Computed values

formula & space group & system & method & theoretical energy band gap [eV] & lab value \\
\hline
Mg2SiSe4 & Pnma & - & HSEsol & 3.0 & - \\
Cs1 S1 Sc1 Te1 & Pnma, no. 62 & - & HSE06 & 1.9 & - \\
chalcopyrite-type AgFeS$_2$ & - & - & r2SCAN+rVV10 & 0.7 & AgFeS2 (I-42d): band gap 0.88 eV (nanostructure, optical measurements on nanowire ensembles) \\
Cl2 I3 K1 & C2, no. 5 & - & HSE06 & 2.8 & - \\
Ag2 F6 Fe1 Na1 & Fm-3m, no. 225 & - & r2SCAN+U & 2.8 & - \\
Bi1 Rb1 Te2 & R-3m, no. 166 & - & HSE06 & 1.6 & - \\
PH4F & P4/nmm & - & r2SCAN+D4 & 4.8 & - \\
orthorhombic ZnSnN$_2$ & Pna2$_1$, no. 33 & - & DD-RSH-CAM with spin-orbit coupling & 1.5 & - \\
ZnGeN2 & R-3m & - & HSE06@PBE & 1.9 & ZnGeN2 (orthorhombic, Pna21): band gap 3.3 eV (direct) \\
cuprite Cu$_2$O & - & - & GW (G₀W₀@LDA) & 1.4 & band gap 2.17 eV (cuprite) \\
Mg5 O18 Ta4 Zn3 & P3, no. 143 & - & r2SCAN+rVV10 & 4.3 & - \\
Al1 H3 & R-3c, no. 167 & (0001) in-plane biaxial strain of -0.75% & GW (G₀W₀@PBE) & 4.5 & unstrained Al1 H3 (R-3c): optical gap 3.72 eV (powder, UV-vis diffuse reflectance absorption edge) \\
hexagonal TiB$_2$ & - & at 1.5 gigapascals & PBE & 0.0 & TiB2 (P6/mmm) at ambient pressure: band gap 0 eV (a metal, no gap) \\
KBBF (KBe$_2$BO$_3$F$_2$) & - & (0001) plane strained biaxially by -2.25%, remaining dimensions unchanged & PBE & 6.1 & unstrained KBe2BO3F2 (R32): optical gap 8.43 eV (UV absorption edge) \\
P-Ti$_3$AlC & - & (001) in-plane biaxial strain of -2.25% & r2SCAN & 0.0 & - \\
Gd1 H4 Y2 & P3m1, no. 156 & - & r2SCAN & 0.0 & - \\